First-principles data

Calculations on NaDy(SO4)2·H2O in P3121 with DFT-r2SCAN yield an average electronic dielectric constant of 2.56.

Calculations on CuAuNiSn2 in P3m1 with PET-OMat-S (machine-learned potential) (remark: without LO-TO splitting) yield a top zone-centre optical mode of 205 cm⁻¹.

Calculations on Al3Ru5 in P-6m2, #187 with DFT-HSE06 yield a theoretical VBM–CBM gap of 0.0 eV.

With DFT-r2SCAN, we obtain for KSr3Ti2Ta2O12 in P4/mmm a G-modulus of 118 GPa and an E of 294 GPa.

Calculations on SrCa2PdPt8 in R-3m with DFT-r2SCAN yield a palladium 4d occupation number per atom of 9.3, a mean energy of the filled palladium 4d states measured from the Fermi level of -3.11 eV, a platinum 5d occupation number per atom of 9.1 and a mean energy of the filled platinum 5d states measured from the Fermi level of -3.19 eV.

Calculations on AlSiY in P-6m2, #187 with DFT-r2SCAN yield a real part of the relative permittivity at 633 nm of 1.1 and an imaginary relative permittivity (2nk) at 633 nm of 33.

Calculations on CaAuSi in P-6m2 with DFT-r2SCAN yield a theoretical band gap in the presence of spin-orbit coupling of 0.00 eV.

With r2SCAN+U, we obtain for CsCr3O8 in Pnma a conduction-band effective mass along b of 2.3 mₑ.

Experimentally, BeO (P63mc) has a volume of 6.90 Å³/atom (diffraction). Calculations on beryllium oxide in Fm-3m, #225 with r2SCAN0 yield a volume per atom of 6 Å^3/atom.

Calculations on amorphous GeAsSe (atomic ratio Ge:As:Se = 16:31:53) with r2SCAN+rVV10 (remark: a learned potential made the glass; its conductivities tend to be high) yield a Cahill-Pohl minimum thermal conductivity at 300 K of 0.27 W/mK, a κ_min (Cahill-Pohl, high-T limit) of 0.28 W/mK, a longitudinal wave velocity of 2.27 km s⁻¹ and a transverse speed of sound of 1.23 km s⁻¹.

Calculations on GePSb in Pm, #6 (600 K) with r2SCAN+rVV10 yield a lattice thermal conductivity κL in the a direction of 3.3 W/mK, a b-direction phonon thermal conductivity kph of 8.4 W/mK and a κ_lat (c axis) of 2.7 W/mK.

Calculations on a Fe-for-Al substitution (Fe_Al) in amorphous Al2O3 with DFT-HSE06 (remark: this method missed its lab check; a learned potential made the glass; only 3 of 6 sites gave a value) yield a 1σ site-to-site variation in the vertical trap level above EV, charge state change 0 to +1 of 0.26 eV.

With SCAN, we obtain for FeB-type manganese monoboride in Pnma, #62 an electronic density of states near the Fermi level (within about 0.2 eV) of 0.211 states/eV per atom, an electron spin polarization in an energy window around EF of -29.41 % and a maximum local spin moment of 2.280 μB.

Calculations on an interstitial lithium impurity at the film-substrate interface of GaAs on Ge(110) (2D concentration of 1.46×10¹⁴ atoms per cm²) with DFT-HSE06 yield an interstitial site energy in the bulk-like region of Ge, referenced to the main interfacial site of 0.01 eV, a relative energy of the interface interstitial (main interface site as zero) of 0.00 eV and an energy change on moving from the main interface site to an interstitial site in the interior of GaAs of 0.10 eV.

Calculations on Ac3IrMg in R3m, #160 with DFT-PBEsol yield a compression modulus of 45 GPa.

With r2SCAN+rVV10 shifted to the HSE06 gap, we obtain for C10H14Cl2N2O2Pd in P-1, #2 a long-wavelength limit of the optical refractive index n∞ of 1.75, an electronic part of the relative permittivity (εel) of 3.06, a n at 589 nm of 1.78, a Δn (long-wavelength limit) of 0.140, a Δn(589 nm) of 0.149 and a constringence of 32.